When LiH (Fm-3m) is measured, the zone-centre LO phonon is 1120 cm⁻¹ (NaCl type, infrared reflectivity oscillator fit) and the Debye temperature is 1135 K (from elastic constants, from ultrasonic elastic constants).
Q: What does r²SCAN give for NaCl-type lithium hydride?
A: The highest phonon frequency ω_max is 1126 cm-1, the highest Γ-point LO phonon wavenumber is 1125 cm-1, the ⟨ω_ph⟩ is 617 cm-1, the Debye temperature Θ_D based on the mean phonon frequency ⟨ω⟩ is 1183 K, the largest phonon DOS gap is 73 cm-1 and the zero-point energy is 114.7 meV atom⁻¹.

Task: estimate the r²SCAN result for tetragonal NbNiRuZn (I-4m2).
Answer: perceptual lightness L* 82, colour parameter a* -1, b* value 3 and metric chroma C*_ab 4

Q: What does r²SCAN give for monoclinic Sr2Ga (C2/m)?
A: The line resistivity at 8 nm linewidth and 300 K (square cross-section, r2SCAN with any spin-orbit coupling correction) is 79.6 μΩ cm, the electron momentum relaxation time at 300 K (Drude model) is 14.9 fs, the Ziman resistivity ρ_e-ph at T = 77 K (r²SCAN plus SOC correction, if any) is 15.74 μΩ cm, the ħω_p (r²SCAN) is 2.12 eV, the temperature coefficient of the phonon-limited resistivity at 300 K (r2SCAN, with any spin-orbit correction) is 0.342 % per K and the r2SCAN electrical resistivity anisotropy ratio (max/min, including any SOC correction) is 2.32.

Task: estimate the r²SCAN shifted to the HSE06 gap result for monoclinic Ag4ScF7 (C2/m).
Answer: theoretical offset of the absorption onset above the band gap 0.48 eV, direct absorption onset at α = 10 μm⁻¹ 5.15 eV, direct absorption coefficient at 589 nm 0.00 per μm and theoretical maximum power conversion efficiency of a 0.5 μm thick solar cell from direct absorption 3.7 %

Task: estimate the r²SCAN+rVV10 result for monoclinic La6CuTe5 (C2/m).
Answer: density of states at the Fermi level 0.58 per eV per atom

Q: What does r²SCAN give for V_Se^{0} in monoclinic Rb2TeSe4 (C2/m)?
A: The vacancy-induced change in total magnetic moment is 0.00 μB.

Task: estimate the HSE06 result for RbOsIrP2 (I-4m2).
Answer: theoretical band gap 0.0 eV

Task: estimate the r²SCAN+U+rVV10 result for the (01-1) surface of Ni(NO3)2 (P-1).
Answer: surface energy 0.2 J/m^2

Task: estimate the HSE06 result for tetragonal Sn2ZrPbO6 (P4mm) (pressure: 5 GPa).
Answer: atomic volume 14 Å³ per atom

Task: estimate the r²SCAN shifted to the HSE06 gap result for monoclinic Ba2Ca(VO)2(PO4)4 (Pc).
Answer: long-wavelength limit of the optical refractive index n_∞ 1.85, ε_inf 3.44, real refractive index (589 nm) 1.92, long-wavelength refractive-index anisotropy 0.041, 589 nm birefringence 0.061 and constringence 16

Task: estimate the BEEF-vdW result for Ta substituting for Mg in geikielite (MgTiO3) (R-3) (1 in 14) (remark: doubtful: it includes the strain energy of another functional's geometry).
Answer: ΔE_sub 2.9 eV

Task: estimate the r²SCAN result for orthorhombic ZrRe4B5 (Cmcm).
Answer: bulk modulus K 310 GPa

Task: estimate the r²SCAN result for monoclinic Y2Sc4C3Bi3 (C2/c).
Answer: average Y Bader charge 1.71 e, average Sc Bader charge 1.63 e, average C Bader charge -2.31 e and average Bi Bader charge -1.00 e

Q: What does r²SCAN+rVV10 give for trigonal AcO (P-3m1)?
A: The modulus of elasticity in shear is 21 GPa and the elastic modulus is 56 GPa.

Q: What does PBEsol+DMFT at 600 K with a fixed double counting, paramagnetic give for TcCo2B (Cmcm) (double counting: fixed, bands: pbesol, kelvin: 600)?
A: The E_g (DMFT, paramagnetic) is 0.0 eV, the mass renormalisation factor within DMFT is 1.62, the electronic specific heat coefficient γ per formula unit from dynamical mean-field theory is 20.1 mJ/(mol K²), the largest long-time local moment (z component, paramagnetic DMFT) is 0.41 μB and the max. local √⟨m_z²⟩ (DMFT) is 1.75 μB.

Q: What does PET-OMAD-S (machine-learned potential) give for In3Ga2P4Sb (Cm)?
A: The atomic volume is 25 Å³ per atom.